First-principles data

Formula; Space group; System; expt.; Functional; Remark; Result
MoSiC2; P63mc, #186; -; -; PBEsol; -; lowest q = 0 optical phonon frequency ν_opt (minus sign if imaginary) 76.13 cm-1
ordered Sn0.25Si0.75; R3m, #160; -; -; GFN1-xTB (tight binding); -; lowest q = 0 optical phonon frequency ν_opt (minus sign if imaginary) 57.48 cm-1
zinc-blende SiGe; F-43m; +0.8% biaxial strain in the (110) plane; -; PBE; -; lowest q = 0 optical phonon frequency ν_opt (minus sign if imaginary) 390.3 cm-1
half-Heusler titanium cobalt antimonide; -; -; thermal conductivity = 8.07 W/(m K) (half-Heusler, 300 K, lattice part, electronic part subtracted by Wiedemann-Franz law); PBEsol; -; "lowest q = 0 optical phonon frequency ν_opt (minus sign if imaginary) 238.3 cm-1; mean κ_lat (T = 300 K) 24.54 W/(m K); isotropic average of the lattice thermal conductivity tensor at 300 K in the absence of isotopic disorder 25.10 W/(m K)"
alpha-quartz SiO2; P3121; +0.5% biaxial strain in the (0001) plane; "unstrained SiO2 (low quartz, P3121): thermal conductivity = 6.2 W/(m K) (single crystal, in the basal plane, 298 K); unstrained SiO2 (low-quartz, P3121): thermal conductivity = 7.6 W/(m K) (298 K, average over crystal directions); unstrained SiO2 (quartz, P3121): thermal conductivity = 13 W/(m K) (single crystal, along c, approximate value)"; PBEsol; -; "lowest q = 0 optical phonon frequency ν_opt (minus sign if imaginary) 117.8 cm-1; mean κ_lat (T = 300 K) 4.619 W/(m K); phonon thermal conductivity κph in the plane normal to c at 300 K 3.747 W/(m K); κL,c(300 K) 6.362 W/(m K); isotropic average of the lattice thermal conductivity tensor at 300 K in the absence of isotopic disorder 4.628 W/(m K)"
white tin (tin); -; biaxial ε∥ = +4.5%, (001) plane; -; r²SCAN; -; lowest q = 0 optical phonon frequency ν_opt (minus sign if imaginary) 37.33 cm-1
Au2In3Al; Cmmm; -; -; PET-OMat-S (machine-learned potential); -; lowest q = 0 optical phonon frequency ν_opt (minus sign if imaginary) 30.51 cm-1
RhPtAl2; P4/mmm; -; -; PBEsol; -; lowest q = 0 optical phonon frequency ν_opt (minus sign if imaginary) 104.5 cm-1
TaVC2; P-6m2, #187; -; -; PBEsol; -; lowest q = 0 optical phonon frequency ν_opt (minus sign if imaginary) 253.1 cm-1
Co2P; Fm-3m; -; -; SevenNet-0 (machine-learned potential); -; lowest q = 0 optical phonon frequency ν_opt (minus sign if imaginary) 212.4 cm-1
Ba3Ti2SnO9; Pmm2, #25; -; -; rigid-ion Morse (force field); doubtful; lowest q = 0 optical phonon frequency ν_opt (minus sign if imaginary) 95.93 cm-1
Ga2AlSb3; I-4m2, #119; -; -; PBEsol; -; "lowest q = 0 optical phonon frequency ν_opt (minus sign if imaginary) 49.30 cm-1; mean κ_lat (T = 300 K) 29.01 W/(m K); phonon thermal conductivity κph in the plane normal to c at 300 K 31.36 W/(m K); isotropic average of the lattice thermal conductivity tensor at 300 K in the absence of isotopic disorder 29.68 W/(m K)"
hcp magnesium metal; P63/mmc, #194; -; -; PBE+rVV10L; -; lowest q = 0 optical phonon frequency ν_opt (minus sign if imaginary) 127.7 cm-1
Ir2Sb; Fm-3m; -; -; MACE-MPA-0 (machine-learned potential); -; lowest q = 0 optical phonon frequency ν_opt (minus sign if imaginary) 140.0 cm-1
orthorhombic perovskite BTO; -; -; "refractive index = 2.395 (orthorhombic, at 589 nm, least principal value); BaTiO3 (P4mm): electronic permittivity = 5.8 (from n squared)"; PBEsol; -; "lowest q = 0 optical phonon frequency ν_opt (minus sign if imaginary) -76.51 cm-1; mean clamped-ion dielectric constant 6.021; polarization-averaged long-wavelength refractive index 2.454"
NiAgRu2; I4/mmm, #139; -; -; PBEsol; -; lowest q = 0 optical phonon frequency ν_opt (minus sign if imaginary) 147.5 cm-1
TiAg3; Pm-3m, #221; -; -; PBEsol; -; lowest q = 0 optical phonon frequency ν_opt (minus sign if imaginary) 100.4 cm-1
TaWMoC2; R3m; -; -; PET-MAD-S 1.6 (machine-learned potential); -; lowest q = 0 optical phonon frequency ν_opt (minus sign if imaginary) 87.47 cm-1
D03 Cu3Al; -; biaxial ε∥ = +1.6%, (001) plane; -; PET-OMat-S (machine-learned potential); -; lowest q = 0 optical phonon frequency ν_opt (minus sign if imaginary) 151.0 cm-1
KNbO2; P63/mmc; -; -; LDA; -; lowest q = 0 optical phonon frequency ν_opt (minus sign if imaginary) 76.13 cm-1
AlB2-type niobium diboride; -; +2% strain applied along the [11-20] axis; unstrained NbB2 (P6/mmm): electron–phonon coupling constant = 0.36 (polycrystal, by McMillan's formula, McMillan formula from calorimetric Tc and Debye temperature); PBEsol; -; "lowest q = 0 optical phonon frequency ν_opt (minus sign if imaginary) 412.7 cm-1; electron-phonon coupling constant λ 0.663; mean free path of electrons at 300 K 7.943 nm"
AlB2N2P; P3m1, #156; -; -; PET-OMat-S (machine-learned potential); -; lowest q = 0 optical phonon frequency ν_opt (minus sign if imaginary) 130.4 cm-1
ZrSi5N8; F-43m, #216; -; -; GFN1-xTB (tight binding); -; lowest q = 0 optical phonon frequency ν_opt (minus sign if imaginary) 175.5 cm-1
cubic rhenium trioxide; -; under 5 GPa; -; PBEsol; -; lowest q = 0 optical phonon frequency ν_opt (minus sign if imaginary) 364.0 cm-1
Nb2Mo; P-3m1, #164; -; -; r²SCAN; -; "lowest q = 0 optical phonon frequency ν_opt (minus sign if imaginary) 171.8 cm-1; ab-plane electron-phonon resistivity at 300 K 8.998 μΩ·cm; phonon-limited electrical resistivity ρc at 300 K 9.091 μΩ·cm; electron-phonon coupling constant λ 0.560; mean free path of electrons at 300 K 6.967 nm"
ordered Sc0.5In0.5N; P3m1, #156; -; -; PBEsol; -; "lowest q = 0 optical phonon frequency ν_opt (minus sign if imaginary) 121.8 cm-1; mean clamped-ion dielectric constant 6.910; mean κ_lat (T = 300 K) 57.78 W/(m K); phonon thermal conductivity κph in the plane normal to c at 300 K 66.36 W/(m K); κL,c(300 K) 40.64 W/(m K); isotropic average of the lattice thermal conductivity tensor at 300 K in the absence of isotopic disorder 58.05 W/(m K)"
ordered Ta0.5Nb0.5Mo; P2/m, #10; -; -; MACE-MPA-0 (machine-learned potential); -; lowest q = 0 optical phonon frequency ν_opt (minus sign if imaginary) 138.5 cm-1
Zn2SSe; P3m1; +1.6% biaxial strain in the (0001) plane; -; PBEsol; -; lowest q = 0 optical phonon frequency ν_opt (minus sign if imaginary) 59.43 cm-1
ordered Mg0.5Hg0.5S; P-4m2, #115; -; -; PBEsol; -; lowest q = 0 optical phonon frequency ν_opt (minus sign if imaginary) 51.14 cm-1
alpha-cesium tin tribromide; -; +2% [110] uniaxial strain, lateral dimensions fixed; -; PET-OMat-S (machine-learned potential); -; lowest q = 0 optical phonon frequency ν_opt (minus sign if imaginary) -41.93 cm-1
RhCuAl2; Fm-3m, #225; -; -; r²SCAN; -; "lowest q = 0 optical phonon frequency ν_opt (minus sign if imaginary) 139.6 cm-1; electron-phonon coupling constant λ 0.506; mean free path of electrons at 300 K 9.894 nm"
AuPd2AgSn2; P-3m1, #164; -; -; PET-MAD-S 1.6 (machine-learned potential); -; lowest q = 0 optical phonon frequency ν_opt (minus sign if imaginary) 32.04 cm-1